When MAX-phase GaNV2 is calculated with r2SCAN meta-GGA, the D_calc is 6.68 g/cc and the E_coh is 5.10 eV atom⁻¹.

When YBiNb2O8 (C2) is calculated with r2SCAN meta-GGA, the maximum electromechanical coupling coefficient k_t² is 0.5 %, the largest d_33 over all crystal orientations is 6.3 pC/N, the maximum longitudinal piezoelectric stress coefficient is 0.54 C/m², the maximum effective transverse piezoelectric coefficient e31,f is 1.08 C/m², the maximum longitudinal piezoelectric voltage coefficient is 24.4 mV m/N and the highest thin-film figure of merit for energy harvesting (e31,f²/ε) is 5.1 GPa.

When wurtzite CdSe is calculated with PET-OMAD-S (machine-learned potential), the Hill shear modulus is 14.21 GPa, the Hill Young's modulus E_H is 39.02 GPa, the elastic stiffness c11 is 70.72 GPa, the elastic stiffness c12 is 44.69 GPa, the elastic stiffness c13 is 37.22 GPa and the elastic stiffness c33 is 82.01 GPa. As measured, CdSe (P63mc) has a shear modulus of 15 GPa (polycrystal, 298 K), a Young's modulus of 42 GPa, a C11 of 74.1 GPa (hexagonal, single crystal, 298 K), a C12 of 45.2 GPa (hexagonal, point group 6mm, single crystal), a C13 of 39.3 GPa (at room temperature, on a single crystal) and a C33 of 81.7 GPa.

When orthorhombic BaH7Ir2 (Cmmm) is calculated with r²SCAN with the coupling to phonons, the r2SCAN Sommerfeld coefficient is 2.53 mJ/(mol K²).

We ran r2SCAN meta-GGA on orthorhombic Ge7Tc3 (Cmcm) (spin polarisation off) and found that its V/N is 16.0 Å³/atom.

When orthorhombic AuC4Rb (Pmma) is calculated with r²SCAN+rVV10, the net magnetization is 0.00 μB per atom.

When orthorhombic B2LaRu2 (Fddd) is calculated with r2SCAN meta-GGA, the V/N is 15.1 Å³/atom.

We ran revPBE on fcc Ir (Fm-3m) and found that its density of states N(E) averaged over approximately E_F ± 0.4 eV is 1.015 states/eV per atom.

We ran DFT (PBEsol) on trigonal Al2MgPt2 (P-3m1) (wavelength: 633, thickness: 10) and found that its volume-normalized absorption cross-section of a small spherical particle in water, averaged over λ = 700–1350 nm is 7.0 μm² per μm³ and its imaginary part of the interband dielectric function averaged over 800–2500 nm is 14.6.

We ran r2SCAN meta-GGA on monoclinic CuInMnTe3 (Cm) and found that its D_calc is 5.56 g/cc, its energy relative to competing phases is 15 meV atom⁻¹ and its E_coh is 3.15 eV atom⁻¹.

When tetragonal LuNi2Si2 (I4/mmm) is calculated with DFT (PBEsol), the V/N is 14.1 Å³/atom.

We ran PET-OMAD-S (machine-learned potential) on MoSi2-type Al2Os (+1.6% (001) biaxial strain) and found that its total energy per atom referenced to zero strain is 7.046 meV atom⁻¹ and its average in-plane normal stress (+ tensile, − compressive) is 5.038 GPa.

We ran r²SCAN+rVV10 on monoclinic AsS2Sb2 (C2/m) and found that its net magnetization is 0.00 μB per atom.

When AlB2-type B2Nb is calculated with DFT (PBE), the bulk resistivity × MFP, basal plane is 6.161 10⁻¹⁶ Ω m² and the out-of-plane (c-axis) ρλ product is 5.827 10⁻¹⁶ Ω m².

We ran PBE+D3(BJ) on an ultrathin sheet of monoclinic Mo2STe7W2 (Pm) (1L) and found that its cleaving energy is 0.59 J m-2.

We ran SCAN on a neutral O_i center in zinc blende CZr (F-43m) (calculated in a cell of 32 atoms) and found that its theoretical largest energy gap near the Fermi level is 0.679 eV and its theoretical energy of the lowest unoccupied state relative to the highest occupied state is 0.000 eV.

When Na2TaNbO6 (R3) is calculated with HSE06 hybrid DFT, the theoretical energy gap is 5.90 eV.

We ran r2SCAN meta-GGA on orthorhombic H3HfRu (Cmcm) and found that its D_calc is 10.88 g/cc, its energy relative to competing phases is -78 meV atom⁻¹, its E_coh is 4.36 eV atom⁻¹ and its total density of states (TDOS) at E_F is 0.20 per eV per atom.

We ran DFT-LDA on YGaN2 (P3m1) (-0.75% biaxial strain in the (11-20) plane) and found that its theoretical energy gap is 1.01 eV.

When Tl2O (R-3m) is calculated with HSE06+D3, the ΔE_f is -0.49 eV atom⁻¹. Measurements on Tl2O (R-3m) find a formation enthalpy of -42 kcal/mol (298 K).

When an ultrathin sheet of hexagonal ordered In0.5Ga0.5Se (P63mc) (1L) is calculated with PET-MAD-S 1.6+D3(BJ) (machine-learned potential), the cleaving energy is 0.31 J m-2.

We ran DFT (PBEsol) on hexagonal AgBaSb (P63/mmc) and found that its Hill shear modulus is 28.27 GPa, its Hill Young's modulus E_H is 70.30 GPa, its elastic stiffness c11 is 104.4 GPa, its elastic stiffness c12 is 36.43 GPa, its elastic stiffness c13 is 26.06 GPa and its elastic stiffness c33 is 52.29 GPa.

When alpha-N5P3 (C2/c) is calculated with r2SCAN meta-GGA, the B_0 is 153 GPa. In the lab, N5P3 (Imm2) shows a bulk modulus of 116 GPa (powder, synchrotron XRD in a diamond anvil cell to 32.6 GPa).

We ran r2SCAN meta-GGA on LiAlH4 (I41/a) and found that its D_calc is 1.18 g/cc, its energy relative to competing phases is 27 meV atom⁻¹ and its E_coh is 2.61 eV atom⁻¹. As measured, LiAlH4 (P21/c) has a density of 917 kg/m³, or 0.917 g/cm³ (298 K) and a cohesive energy of 1472.7 kJ/mol (standard enthalpy of atomisation at 298 K).

When cryolite-type Na3YBr6 (P21/c) is calculated with DFT (PBE), the net magnetization is 0.00 μB per atom.

We ran HSE06 hybrid DFT on tetragonal AgKTe (P4/nmm) and found that its theoretical smallest direct band-gap energy E_g,dir is 1.67 eV.

We ran PET-OMat-S+D3(BJ) (machine-learned potential) on an ultrathin sheet of monoclinic O5TaV (P21/m) (1L) and found that its cleaving energy is 0.47 J m-2.

We ran DFT (PBEsol) on cubic Ir2N (Fm-3m) and found that its V/N is 12.4 Å³/atom.

When orthorhombic Hg2K4Li2S5 (Imm2) is calculated with r²SCAN+rVV10, the ΔE_f is -1.04 eV atom⁻¹.

We ran PBEsol+DMFT at 600 K with U = 7.3 eV, paramagnetic on hexagonal Br9Cs3V2 (P63/mmc) (u: 7.3, double counting: following, kelvin: 600) and found that its theoretical paramagnetic-phase band gap from dynamical mean-field theory is 0.5 eV, its maximum persistent local magnetic moment along one axis in the paramagnetic state (DMFT) is 2.1 Bohr magnetons and its largest DMFT instantaneous local moment m_inst along the spin quantisation axis is 2.31 Bohr magnetons.

When WMoGe (P3m1) is calculated with DFT (PBEsol) (remark: doubtful), the density of states N(E) averaged over approximately E_F ± 0.2 eV is 0.722 states/eV per atom.

When a sheet of SrBiS2F (P4/nmm) (1 layer) is calculated with optB88-vdW, the cleaving energy is 0.61 J m-2.